Calculated properties

We ran r²SCAN with HSE06 band edges on Mg replacing Zn in Zn₃O(SO₄)₂ (zinc oxysulfate) [P2₁/m, no. 11] (Wyckoff position 2e (0.17, 0.25, 0.78), at the chemical potential limit most favorable to the defect) and found that its defect formation energy at mid-gap is 0.08 eV.
When RbTlPdF₃Br [Pm, no. 6] (+2% (001) biaxial strain, out-of-plane dimension fixed) is calculated with PBEsol, the computed bandgap is 1.42 eV.
When Sr₅CoP₄ [Cmcm, no. 63] is calculated with r2SCAN, the magnetization M is 0.00 μB/atom.
We ran HSE06 on Hf3Rh [Cmcm] (remark: without LO-TO splitting) and found that its top zone-centre optical mode is 167 cm-1.
When K2CuNbS4 (Fddd) is measured, the volume is 26.50 Å³/atom (diffraction). When K₂CuNbS₄ [Fddd, no. 70] is calculated with r²SCAN0, the cell volume per atom is 26.6 A^3/atom.
We ran r2SCAN on ScRu₂Sn [P4/mmm, no. 123] and found that its elastic constant C11 is 298 GPa, its elastic constant C12 is 140 GPa, its elastic constant C13 is 116 GPa, its elastic constant C33 is 313 GPa, its elastic constant C44 is 84.9 GPa and its elastic constant C66 is 101 GPa.
When a-Sn-Hf-Al-O (cation ratio Sn:Hf:Al = 56:23:21) is calculated with r²SCAN+rVV10 (remark: a learned potential made the glass; this method failed its lab check; its conductivities tend to be low), the thermal conductivity at 600 K from Allen-Feldman theory is 0.938 W/(m·K).
We ran HSE06 + spin-orbit coupling on In0.5625Al0.25Ga0.1875As/InP on InP(110) and found that its conduction band offset (InP relative to In₀.₅₆₂₅Al₀.₂₅Ga₀.₁₈₇₅As) is 0.070 eV, its valence band offset (In₀.₅₆₂₅Al₀.₂₅Ga₀.₁₈₇₅As relative to InP) is 0.329 eV, its computed E_g(In₀.₅₆₂₅Al₀.₂₅Ga₀.₁₈₇₅As) is 0.985 eV and its computed E_g(InP) is 1.384 eV.
We ran r2SCAN on Hf2Au6Ga [C2/m] and found that its DOS at the Fermi level is 0.26 per eV per atom.
We ran r2SCAN on a neutral Te vacancy (site 1 of 2) in Pb3SSeTe [P3m1] (36-atom cell) and found that its mean outward NN displacement Δr around the defect is -0.164 Å and its maximum atomic displacement in the host lattice is 0.407 Å.
We ran r2SCAN on TaRhSi [P21/m] and found that its PDOS(E_F) of tantalum 5d orbitals per eV per atom of Ta is 0.56, its PDOS(E_F) of rhodium 4d orbitals per eV per atom of Rh is 0.26 and its PDOS(E_F) of silicon 3p orbitals per eV per atom of Si is 0.069.
We ran r2SCAN on Zr₄Pd₂O [Fd3̄m, no. 227] (remark: has imaginary modes) and found that its most negative phonon frequency is -69 cm-1 and its max. phonon frequency is 372 cm-1.
We ran r²SCAN+rVV10 on La(NO₃)₃ [P2₁/c, no. 14] and found that its effective hole mass for density of states calculations is 12 m0, its N_v at 300 K is 1.1e+21 cm⁻³ and its energy spacing of the two uppermost valence bands is 0.00 eV.
When Ag5AuF6 [C2/m] is calculated with r2SCAN, the energy above the convex hull is 44 meV atom⁻¹, the cohesive energy E_c is 2.99 eV atom⁻¹, the calculated density is 7.87 g/cm3 and the formation enthalpy with spin-orbit coupling is -1.067 eV atom⁻¹.
When C₄H₂₄B₂MgN₄ [P2₁2₁2, no. 18] is calculated with r²SCAN+rVV10, the energy above the convex hull is 162 meV atom⁻¹, the cohesive energy E_c is 3.71 eV atom⁻¹ and the calculated density is 1.10 g/cm3.
When La₃(BO₃)S₃ [P1̄, no. 2] is calculated with HSE06, the computed bandgap is 2.50 eV.